Experimental results

## Cr (Im-3m, 2 atoms per cell, diffraction)
Measured results
cell volume V: 23.99 Å³, or 11.99 Å³ per atom

## Zr3Al3C5 (P63/mmc, 22 atoms per cell, powder, X-ray diffraction)
Measured results
cell volume V: 268.2 Å³, or 12.19 Å³ per atom

## LaGaO3 (rhombohedral, R-3c, hexagonal axes, 30 atoms per cell, 1173 K, hexagonal cell)
Measured results
cell volume V: 365 Å³, or 12.17 Å³ per atom

## AlN (P63mc, 4 atoms per cell)
Measured results
cell volume V: 41.74 Å³, or 10.44 Å³ per atom

## PrIn2Pd (I4mm, Z = 20, diffraction)
Measured results
cell volume V: 1808 Å³, or 22.60 Å³ per atom

## SiO2 (β-cristobalite, Fd-3m, Z = 8, 563 K)
Measured results
cell volume V: 367.1 Å³, or 15.29 Å³ per atom

## BaNiO2 (Cmcm, Z = 4, diffraction)
Measured results
cell volume V: 250.6 Å³, or 15.66 Å³ per atom

## TaCu3S4 (P-43m, 8 atoms per cell, powder, X-ray diffraction)
Measured results
cell volume V: 168.1 Å³, or 21.01 Å³ per atom

## Ba2MnSi2ClO7 (P4bm, 26 atoms per cell, 300 K, diffraction)
Measured results
cell volume V: 389.8 Å³, or 14.99 Å³ per atom

## MnNi3 (cP4, Pm-3m, 4 atoms per cell)
Measured results
cell volume V: 45.88 Å³, or 11.47 Å³ per atom